* orthorhombic CaNaP (Pnma, #62): r2SCAN+rVV10 volume 24.3 Å³ per atom
* trigonal TiMnBr4 (P-3m1, #164): r2SCAN+rVV10 volume 26.2 Å³ per atom
* ZnSiO3 (R-3c): PBEsol volume 10.6 Å³ per atom [measured: ZnSiO3 (C2/c): volume = 11.05 Å³/atom (diffraction)]
* LuCrF5 (C2/c): r2SCAN+U+rVV10 volume 15.7 Å³ per atom
* tetragonal CoCaSi (P4/nmm, #129): r2SCAN+rVV10 volume 18.0 Å³ per atom
* tetragonal CoPrGe (I41md, #109): PBE volume 20.6 Å³ per atom [measured: CoPrGe (P4/nmm): volume = 19.67 Å³/atom (diffraction)]
* NbSCl3 (Cm): r2SCAN+D4 volume 25.5 Å³ per atom
* tetragonal ZnIr5Mg2B2 (P4/mbm, #127): PBE volume 13.2 Å³ per atom